Computed values

RbNbO$_3$ (space group R3m), at the lattice parameters of KNbO$_3$; DFT (r2SCAN); elastic constant C33: 273.7 GPa; elastic constant C44: 41.32 GPa; Poisson's ratio (Hill average): 0.337; longitudinal speed of sound in a polycrystal: 6.164 km/s; transverse speed of sound in a polycrystal: 3.058 km/s; elastic Debye temperature: 434.5 K
rhombohedral B$_4$C; BLYP; elastic constant C33: 519 GPa; elastic constant C44: 155 GPa; elastic constant C66: 200 GPa
PdPtLiZn (space group I4/mmm); hybrid DFT (HSE06); elastic constant C33: 198.6 GPa; elastic constant C44: 69.99 GPa; Poisson's ratio (Hill average): 0.296; longitudinal speed of sound in a polycrystal: 4.184 km/s; transverse speed of sound in a polycrystal: 2.254 km/s; elastic Debye temperature: 314.6 K
ordered Cs$_{0.5}$Rb$_{0.5}$BrF (space group I4mm); DFT (PBEsol); elastic constant C33: 59.16 GPa; elastic constant C44: 4.11 GPa; Poisson's ratio (Hill average): 0.332; longitudinal speed of sound in a polycrystal: 2.727 km/s; transverse speed of sound in a polycrystal: 1.367 km/s; elastic Debye temperature: 149.9 K
Na$_3$Li(SO$_4$)$_2$·6H$_2$O (space group R3c); hybrid DFT (HSE06); elastic constant C33: 53.7 GPa; elastic constant C44: 13.7 GPa; elastic constant C66: 15.9 GPa
alpha-B$_6$O; MS2; elastic constant C33: 494 GPa; elastic constant C44: 191 GPa; elastic constant C66: 249 GPa
L12 ZrRh3 (space group Pm-3m); MS2; elastic constant C33: 366 GPa; elastic constant C44: 164 GPa; elastic constant C66: 164 GPa
Ca$_2$Pd$_3$Al (space group R$\bar{3}$m); DFT (PBEsol); elastic constant C33: 175.1 GPa; elastic constant C44: 24.79 GPa; Poisson's ratio (Hill average): 0.318; longitudinal speed of sound in a polycrystal: 4.834 km/s; transverse speed of sound in a polycrystal: 2.496 km/s; elastic Debye temperature: 315.1 K
Zr4MoGe3 (space group I4/mcm); DFT (PBEsol); elastic constant C33: 277.3 GPa; elastic constant C44: 47.68 GPa; Poisson's ratio (Hill average): 0.291; longitudinal speed of sound in a polycrystal: 5.657 km/s; transverse speed of sound in a polycrystal: 3.071 km/s; elastic Debye temperature: 389.3 K
Ag$_4$CaAs$_2$ (space group R$\bar{3}$m); DFT (PBEsol); elastic constant C33: 90.72 GPa; elastic constant C44: 21.60 GPa; Poisson's ratio (Hill average): 0.366; longitudinal speed of sound in a polycrystal: 3.652 km/s; transverse speed of sound in a polycrystal: 1.681 km/s; elastic Debye temperature: 211.2 K
V$_7$Re (space group I4/mmm); DFT (PBEsol); elastic constant C33: 335.1 GPa; elastic constant C44: 32.28 GPa; Poisson's ratio (Hill average): 0.398; longitudinal speed of sound in a polycrystal: 5.769 km/s; transverse speed of sound in a polycrystal: 2.376 km/s; elastic Debye temperature: 339.8 K
La$_2$CN$_2$O$_2$ (space group P$\bar{3}$m1); DFT (PBEsol); elastic constant C33: 174.5 GPa; elastic constant C44: 8.86 GPa; Poisson's ratio (Hill average): 0.398
Tl2SeO4 (space group Pnma); optB88-vdW; elastic constant C33: 38.3 GPa; elastic constant C44: 4.3 GPa; elastic constant C66: 10.5 GPa
Hf$_6$CoTe$_2$ (space group P$\bar{6}$2m); DFT (PBEsol); elastic constant C33: 215.7 GPa; elastic constant C44: 86.36 GPa; Poisson's ratio (Hill average): 0.271; longitudinal speed of sound in a polycrystal: 4.251 km/s; transverse speed of sound in a polycrystal: 2.384 km/s; elastic Debye temperature: 291.9 K
YNi$_2$B$_2$C (space group I4/mmm); r2SCAN+rVV10; elastic constant C33: 288 GPa; elastic constant C44: 68.2 GPa; elastic constant C66: 142 GPa [observed: C33 = 261 GPa (300 K, ultrasound), C44 = 64.4 GPa (single crystal, 300 K, resonant ultrasound spectroscopy), C66 = 143 GPa (300 K, time of flight)]
RbLiZrF6 (space group P312); DFT (PBEsol); elastic constant C33: 34.22 GPa; elastic constant C44: 12.61 GPa; Poisson's ratio (Hill average): 0.307; longitudinal speed of sound in a polycrystal: 3.574 km/s; transverse speed of sound in a polycrystal: 1.885 km/s; elastic Debye temperature: 243.6 K